PET-OMAD-S (machine-learned potential) predicts that Li3AgBr4 (Pm-3m) has a transverse speed of sound in a polycrystal of 1.831 km/s and an elastic Debye temperature of 220.6 K.
PET-OMAD-S (machine-learned potential) predicts that Sr3PbSe4 (Pm-3m, no. 221) has a transverse speed of sound in a polycrystal of 2.137 km/s and an elastic Debye temperature of 228.9 K.
PBEsol predicts that VPd2 (Immm) has a transverse speed of sound in a polycrystal of 2.956 km/s and an elastic Debye temperature of 410.2 K.
PBEsol predicts that NaInSe2 (R-3m, no. 166) (biaxially strained by +2.4% in the (0001) plane) has a transverse speed of sound in a polycrystal of 2.115 km/s and an elastic Debye temperature of 240.8 K.
LDA gives YPb3S4 (Pm-3m, no. 221) a transverse speed of sound in a polycrystal of 1.774 km/s and an elastic Debye temperature of 206.3 K.
PBEsol gives GaBP2 (R3m) a transverse speed of sound in a polycrystal of 4.617 km/s and an elastic Debye temperature of 607.6 K.
PBEsol gives InGaN2 (P3m1, no. 156) (biaxially strained by -2% in the (0001) plane) a transverse speed of sound in a polycrystal of 3.252 km/s and an elastic Debye temperature of 461.3 K.
PET-OMAD-S (machine-learned potential) predicts that HfTaC2 (P4/mmm) has a transverse speed of sound in a polycrystal of 3.484 km/s and an elastic Debye temperature of 509.6 K.
PBEsol predicts that K2MgZnF6 (Fm-3m, no. 225) has a transverse speed of sound in a polycrystal of 3.378 km/s and an elastic Debye temperature of 476.1 K.
PET-OMAD-S (machine-learned potential) predicts that VW (Pm-3m) has a transverse speed of sound in a polycrystal of 2.114 km/s and an elastic Debye temperature of 293.3 K.
PBEsol predicts that cubic titanium trialuminide has a transverse speed of sound in a polycrystal of 4.644 km/s and an elastic Debye temperature of 615.4 K. In experiments on TiAl3 (I4/mmm), the Debye temperature is 681 K (single crystal, 295 K, from elastic constants, ultrasonic velocities).
PBEsol predicts that wurtzite aluminium antimonide has a transverse speed of sound in a polycrystal of 2.580 km/s and an elastic Debye temperature of 277.4 K. As measured, AlSb (F-43m) has a transverse speed of sound of 2.84 km/s and a Debye temperature of 292 K.
PBEsol predicts that Mg2Si (dimagnesium silicide) (Fm-3m, no. 225) ([001] axis strained uniaxially by +3%) has a transverse speed of sound in a polycrystal of 4.762 km/s and an elastic Debye temperature of 560.7 K. Experiment gives unstrained Mg2Si (Fm-3m) a Debye temperature of 570 K (from elastic constants, resonant ultrasound).
PBEsol gives zinc-blende gallium monoarsenide (F-43m, no. 216) ([110] axis strained uniaxially by -0.5%) a transverse speed of sound in a polycrystal of 2.850 km/s and an elastic Debye temperature of 332.9 K. In experiments on unstrained GaAs (F-43m), the transverse speed of sound is 3.35 km/s (single crystal, 300 K, piezoelectrically active shear mode). In experiments on unstrained GaAs (zinc blende, F-43m), the Debye temperature is 360 K (calorimetric).
PBEsol predicts that AlB2N2P (I-4m2, no. 119) (biaxially strained by -2.4% in the (001) plane) has a transverse speed of sound in a polycrystal of 7.200 km/s and an elastic Debye temperature of 1139 K.
PBEsol gives NiTe (P63/mmc) (on the lattice of PdTe) a transverse speed of sound in a polycrystal of 1.347 km/s and an elastic Debye temperature of 163.7 K.